formula, symmetry, system, functional, remark, result, observed
Al₂Se₂S, "I4₁md, #109", temperature: 300 K, r2SCAN+rVV10, -, median free path (heat carriers) 75 nm; median speed (heat carriers) 2.4 km/s; median lifetime (heat carriers) 30 ps, -
K₃CeBr₇, "Cm, #8", -, r2SCAN+rVV10, -, volume 35.4 Å³/atom, -
CsCl-type RhGa, -, -, PBEsol, -, volume 13.4 Å³/atom, volume 13.55 Å³/atom (diffraction)
nickel fluosilicate, "R3̄, #148", -, HSE06, -, calculated least direct gap 6.39 eV, -
Rb₂NiBr₄Cl₂, "I4/mmm, #139", "(101) surface, t_film = 5.8 Å", HSE06, doubtful: this k-mesh is coarse for a metal, surface electron affinity 5.40 eV, -
thallium iodate, "R3m, #160", -, r2SCAN, -, strongest infrared line 703 cm-1; strongest infrared line's intensity 1974 km/mol; total infrared intensity 2894 km/mol; highest polar longitudinal frequency 787 cm-1, -
Sc₃CSbN, "P3̄m1, #164", -, r2SCAN, -, states at Fermi level with spin-orbit coupling 0.23 per eV per atom, -
Rb₂SnI₂Br₂, "I4/mmm, #139", -, r2SCAN+rVV10, -, distance to the next valence band 1.81 eV, -
LiCdPaS₄, "Imma, #74", -, HSE06, -, calculated least direct gap 2.47 eV; calculated band gap with spin-orbit coupling 2.27 eV; calculated least direct gap with spin-orbit coupling 2.28 eV, -
Ba₂AgSn₇, "P4̄m2, #115", -, r2SCAN, -, wavelength (dip in reflectance) 480 nm; reflectance (dip in reflectance) 58 %, -
ordered Mg₀.₄Cd₀.₆Se, "I4̄m2, #119", "Se monovacancy, Wyckoff 2c, x = 0, y = 0.5, z = 0.25, in the chemical potential limit that most favors the defect", r2SCAN+rVV10 with HSE06 band edges, -, formation energy with Fermi level in mid gap 1.46 eV, -
Au₃Ga gate on amorphous SiO₂, -, -, r2SCAN, a learned potential made the glass, effective work function 4.447 eV; work function of the parted electrode 4.720 eV; unrelaxed work of separation 0.176 J/m², -
Ca₂(O₂)F₂, "C2/m, #12", -, G₀W₀@r2SCAN, -, calculated band gap by G0W0 7.53 eV, -
MnInCrS₄, "Imma, #74", -, r2SCAN, -, gap slope with pressure -19.5 meV/GPa; calculated gap slope with log volume 1.54 eV; calculated least direct gap slope with log volume 1.54 eV; log moment slope with log volume 0.28; hydrostatic bulk modulus 79.3 GPa, -
TiRh₆Al, "P4/mmm, #123", -, r2SCAN, -, unscreened plasma energy of free electrons 4.64 eV; least unscreened plasma energy over polarisations 4.57 eV; lowest plasmon 21.57 eV; plasmonic quality −ε1/ε2 at 633 nm 0.25; sunlight absorbed by an opaque piece 31 %; daylight through a 10 nm film 12 %, -
Na₃SmY₂S₆, "C2/m, #12", -, r2SCAN, -, electron mass (along b) 0.51 m_e; electron mass (along a) 0.51 m_e; electron mass (normal to the ab plane) 0.72 m_e, -
Ti2RhIrAs2, Pm, "S on As's site, site 1b at 0.12 0.5 0.88, in the growth that favours it most", r2SCAN with HSE06 band edges, further charges may be stable, formation energy with Fermi level at valence band top (charge +1) 0.84 eV; formation energy with Fermi level at valence band top (charge 0) 2.29 eV; formation energy with Fermi level at valence band top (charge -1) 4.66 eV, -
Ti₃Ga, "I4/mmm, #139", -, r2SCAN, -, unscreened plasma energy of free electrons 2.49 eV; lowest plasmon 16.55 eV; sunlight absorbed by an opaque piece 42 %; daylight through a 10 nm film 18 %; mean interband ε2 from 800 to 2500 nm 39, -
BaTiSe3, P63/mmc, holes, r2SCAN with spin–orbit coupling, "The undoped crystal's own electrons and holes change the coefficient by 10 μV/K or more up to 10²¹ per cm³ at 300 K, up to 10²¹ at 600 K and up to 10²¹ at 900 K, and the second set's often at heavier doping and lower temperature too. Those values, of which some even have their sign reversed, hang on the overlap, and on giving electrons and holes the same relaxation time. r2SCAN can close a real gap. HSE06 gives these bands no gap", Seebeck coefficient at 900 K (doping 1e+18 per cm³) 13 μV/K; Seebeck coefficient at 900 K (doping 1e+19 per cm³) 14 μV/K; Seebeck coefficient at 900 K (doping 1e+20 per cm³) 19 μV/K; Seebeck coefficient at 900 K (doping 1e+21 per cm³) 74 μV/K, -
SnBiTe₃, "P2₁/m, #11", -, LDA, -, density of states within about 0.4 eV of the Fermi level 0.483 states/eV per atom, -
La3NTe3, C2/m, -, r2SCAN+rVV10, -, energy above hull 32 meV/atom; cohesive energy 5.45 eV/atom; density 6.13 g/cm³; formation energy with spin-orbit coupling -1.875 eV/atom, -
AgHg₂BS₄, "Pmn2₁, #31", -, r2SCAN, -, strongest Raman line 266 cm-1; strongest Raman line percent of area 16; strongest Raman line efficiency 2700 ×10⁻⁹ per cm per sr; total Raman efficiency 17000 ×10⁻⁹ per cm per sr; mean electronic permittivity 8.05, -
layered perovskite Ca₃Ti₂O₇, -, Al at the Ti position, r2SCAN with HSE06 band edges, -, transition level above valence band (0/-1) 0.97 eV; transition level below conduction band (0/-1) 3.09 eV, -
α-HgI2, P42/nmc, -, HSE06+D3, -, calculated band gap 2.05 eV, "band gap 2.1 eV (tetragonal (red), single crystal)"
BaCa4Te5, C2/m, -, r2SCAN+SOC, doubtful: it includes the strain energy of another functional's geometry, energy of formation -1.93 eV/atom, -
Ac3RuO6(BO3), P63, -, r2SCAN, -, mean Bader basin volume (Ac) 21.4 Å³; mean Bader basin volume (Ru) 9.8 Å³; mean Bader basin volume (B) 1.5 Å³; mean Bader basin volume (O) 14.5 Å³, -
Tb₆IrI₁₀, "P1̄, #2", 193Ir Mössbauer effect, r2SCAN+rVV10, -, isomer shift against Ir metal (Ir) 3.42 mm/s, -
β-indium(II) selenide, -, "In monovacancy, under the most favorable growth conditions for the defect", r2SCAN+rVV10 with HSE06 band edges, -, formation energy with Fermi level in mid gap 1.78 eV, -
Mg2ZrPbO6, R3, +1% biaxial strain in the (0001) plane, r2SCAN, -, "energy relative to the unstrained cell 2.165 meV/atom; mean in-plane stress, positive in tension 3.179 GPa", -
Ga3PO7, R3m, -, r2SCAN+D4, -, static permittivity 8.8, -
LiInP, "P3̄m1, #164", -, PBEsol+D3(BJ), -, mean electron mass 0.34 m_e, -
La₆RuRh₂Ir, "R3, #146", -, r2SCAN, -, calculated band gap 0.00 eV, -